Computed values

Crystal & Symmetry & experiment & Theory & Result \\
\hline
GaGeSe & P-3m1 & - & r²SCAN+D4 & shear modulus 23 GPa; elastic modulus 57 GPa \\
MgIrGa & I2$_1$2$_1$2$_1$ & - & r2SCAN & shear modulus 64.7 GPa; elastic modulus 168 GPa; ν 0.30; density 9.94 g/cm^3; bulk modulus 137 GPa; universal anisotropy factor A$_U$ 0.71 \\
orthorhombic NdCoO3 & Pnma & density = 7.738 g/cm³ (perovskite, from unit-cell volume), bulk modulus = 165 GPa (295 K, lattice parameters under high pressure) & r²SCAN+U & shear modulus 105 GPa; elastic modulus 269 GPa; ν 0.28; density 7.74 g/cm^3; bulk modulus 198 GPa; universal anisotropy factor A$_U$ 0.27 \\
CsSmCdSe$_3$ & Cmcm & density = 5.529 g/cm³ (orthorhombic, 153 K, calculated from X-ray cell) & r²SCAN+rVV10 & shear modulus 17.2 GPa; elastic modulus 42.4 GPa; ν 0.23; density 5.50 g/cm^3; bulk modulus 24.8 GPa; universal anisotropy factor A$_U$ 1.1 \\
Mn4Co2Bi & Cmcm & - & r2SCAN & shear modulus 30 GPa; elastic modulus 75 GPa \\
CaPd$_2$Si$_2$ & P4/nmm & - & r2SCAN & shear modulus 38.6 GPa; elastic modulus 104 GPa; ν 0.35; density 5.88 g/cm^3; bulk modulus 113 GPa; universal anisotropy factor A$_U$ 0.51 \\
La3ScO6 & R-3 & - & r2SCAN & shear modulus 45 GPa; elastic modulus 121 GPa \\
Ag$_2$CuZnF$_6$ & P2$_1$/c & - & r2SCAN & shear modulus 22.7 GPa; elastic modulus 62.3 GPa; ν 0.37; density 6.12 g/cm^3; bulk modulus 79.5 GPa; universal anisotropy factor A$_U$ 0.30 \\
Ba4LaSn3O12 & Im-3m & - & r2SCAN & shear modulus 69.1 GPa; elastic modulus 177 GPa; ν 0.28; density 6.60 g/cm^3; bulk modulus 134 GPa; universal anisotropy factor A$_U$ 0.23 \\
Ni$_{10}$Co$_7$Fe$_6$Si$_7$O$_{40}$ & P1 & - & r2SCAN & shear modulus 83 GPa; elastic modulus 218 GPa \\
B2 VRu & Pm$\bar{3}$m & - & r2SCAN & shear modulus 99.7 GPa; elastic modulus 264 GPa; ν 0.32; density 9.38 g/cm^3; bulk modulus 250 GPa; universal anisotropy factor A$_U$ 0.01 \\
CaSnCl$_6$ & R$\bar{3}$ & - & r2SCAN & shear modulus 14 GPa; elastic modulus 34 GPa \\